## Ba3Bi2ScO9 (P-3m1)
r²SCAN results
G-modulus: 79.6 GPa
Young modulus: 198 GPa
ν: 0.25
density ρ: 7.33 g/cm^3
inverse volume compressibility: 131 GPa
A^U: 0.05

## Lu2Se3 (Fddd)
r²SCAN results
G-modulus: 33 GPa
Young modulus: 80 GPa

## TiTaTe4 (C2/m)
r2SCAN+rVV10 results
G-modulus: 23.0 GPa
Young modulus: 55.8 GPa
ν: 0.21
density ρ: 7.46 g/cm^3
inverse volume compressibility: 28.9 GPa
A^U: 1.6

## monoclinic Pt₃Ir₃V₂ (Pm)
r²SCAN results
G-modulus: 133 GPa
Young modulus: 348 GPa
ν: 0.31
density ρ: 18.5 g/cm^3
inverse volume compressibility: 302 GPa
A^U: 0.16

## monoclinic AlInBa (C2/m)
r²SCAN results
G-modulus: 28.3 GPa
Young modulus: 67.5 GPa
ν: 0.19
density ρ: 5.16 g/cm^3
inverse volume compressibility: 35.9 GPa
A^U: 0.53

## rhombohedral IrNiBa₂O₆ (R3̄m)
r²SCAN results
G-modulus: 43 GPa
Young modulus: 115 GPa

## hexagonal Sn₃Zr₅B (P6₃/mcm)
r²SCAN results
G-modulus: 82 GPa
Young modulus: 199 GPa

## TaPt6Ga (P4/mmm)
r²SCAN results
G-modulus: 92.9 GPa
Young modulus: 248 GPa
ν: 0.34
density ρ: 19.2 g/cm^3
inverse volume compressibility: 253 GPa
A^U: 0.20

## Mg2VO3 (Cm)
r2SCAN+U results
G-modulus: 124 GPa
Young modulus: 301 GPa

## BiFeSc2O6 (R3)
r2SCAN+U results
G-modulus: 67.6 GPa
Young modulus: 179 GPa
ν: 0.32
density ρ: 6.08 g/cm^3
inverse volume compressibility: 165 GPa
A^U: 0.22

## CeMn4Al8 (I4/mmm)
r²SCAN results
G-modulus: 77.9 GPa
Young modulus: 180 GPa
ν: 0.16
density ρ: 4.65 g/cm^3
inverse volume compressibility: 86.9 GPa
A^U: 0.16

## monoclinic Sn₄Ir₂Y₃ (C2/m)
r²SCAN results
G-modulus: 40.4 GPa
Young modulus: 105 GPa
ν: 0.30
density ρ: 8.81 g/cm^3
inverse volume compressibility: 85.3 GPa
A^U: 1.4

## tetragonal BiMg₂ (I4/mmm)
r²SCAN results
G-modulus: 14.5 GPa
Young modulus: 39.2 GPa
ν: 0.35
density ρ: 5.69 g/cm^3
inverse volume compressibility: 42.8 GPa
A^U: 1.5

## tetragonal Zn₂AgBO₄ (I4̄2m)
r2SCAN+rVV10 results
G-modulus: 47 GPa
Young modulus: 130 GPa

## cubic RhKCs₂F₆ (Fm3̄m)
r²SCAN results
G-modulus: 19.6 GPa
Young modulus: 50.6 GPa
ν: 0.29
density ρ: 4.66 g/cm^3
inverse volume compressibility: 40.8 GPa
A^U: 0.95
lab value: density = 4.59 g/cm³ (elpasolite, powder)

## RhRuS4 (P21/c)
r²SCAN results
G-modulus: 85.7 GPa
Young modulus: 217 GPa
ν: 0.27
density ρ: 6.03 g/cm^3
inverse volume compressibility: 154 GPa
A^U: 0.43

## SrMo(PO4)2 (P-1)
r2SCAN+U results
G-modulus: 23.0 GPa
Young modulus: 58.7 GPa
ν: 0.27
density ρ: 3.80 g/cm^3
inverse volume compressibility: 29.4 GPa
A^U: 4.9

## triclinic KC₁₂PF₆ (P1̄)
r2SCAN+rVV10 results
G-modulus: 53 GPa
Young modulus: 128 GPa

## hexagonal VHfCAs (P6₃mc)
r²SCAN results
G-modulus: 129 GPa
Young modulus: 316 GPa
ν: 0.23
density ρ: 9.58 g/cm^3
inverse volume compressibility: 191 GPa
A^U: 0.26

## rhombohedral ZnMn₂C (R3̄m)
r²SCAN results
G-modulus: 83 GPa

## hexagonal Rh₃DySi₂ (P6/mmm)
r²SCAN results
G-modulus: 111 GPa
Young modulus: 279 GPa
ν: 0.26
density ρ: 9.23 g/cm^3
inverse volume compressibility: 191 GPa
A^U: 0.08

## monoclinic Al₂MgCsF₉ (C2/c)
r²SCAN results
G-modulus: 53.3 GPa
Young modulus: 127 GPa

## orthorhombic ScSeF (Cmcm)
r²SCAN results
G-modulus: 36 GPa
Young modulus: 92 GPa

## monoclinic BaAuSe₂O₆ (C2/c)
r²SCAN results
G-modulus: 12.8 GPa
Young modulus: 34.4 GPa
ν: 0.35
density ρ: 5.47 g/cm^3
inverse volume compressibility: 25.8 GPa
A^U: 4.4

## orthorhombic Zn₄Pd₅Ca₂ (Fmmm)
r²SCAN results
G-modulus: 32.0 GPa
Young modulus: 85.6 GPa
ν: 0.34
density ρ: 7.09 g/cm^3
inverse volume compressibility: 86.5 GPa
A^U: 0.26

## TbTe (Fm-3m)
r2SCAN+rVV10 results
G-modulus: 26.4 GPa
Young modulus: 70.5 GPa
ν: 0.34
density ρ: 8.24 g/cm^3
inverse volume compressibility: 71.7 GPa
A^U: 9.5

## monoclinic V₂O₅ (P2₁/c)
r2SCAN+rVV10 results
G-modulus: 13.2 GPa
Young modulus: 33.1 GPa
ν: 0.25
density ρ: 3.08 g/cm^3
inverse volume compressibility: 17.7 GPa
A^U: 2.6
lab value: V2O5 (Pmmn): density = 3.357 g/cm³, bulk modulus = 50 GPa

## cubic GaIrCoTi (F4̄3m)
r²SCAN results
G-modulus: 88.1 GPa
Young modulus: 232 GPa
ν: 0.32
density ρ: 11.3 g/cm^3
inverse volume compressibility: 209 GPa
A^U: 0.86

## B2 AlGd
r²SCAN results
G-modulus: 36 GPa
Young modulus: 90 GPa

## HgSe (P-3m1)
r2SCAN+D4 results
G-modulus: 10 GPa
Young modulus: 26 GPa
lab value: HgSe (F-43m): shear modulus = 14.8 GPa (isotropic average of measured elastic constants)

## orthorhombic Zn₂Pd₂Ba₃ (Immm)
r²SCAN results
G-modulus: 12.3 GPa
Young modulus: 32.3 GPa
ν: 0.31
density ρ: 5.96 g/cm^3
inverse volume compressibility: 27.3 GPa
A^U: 0.66

## monoclinic Zr₃ON (C2/m)
r²SCAN results
G-modulus: 67 GPa
Young modulus: 180 GPa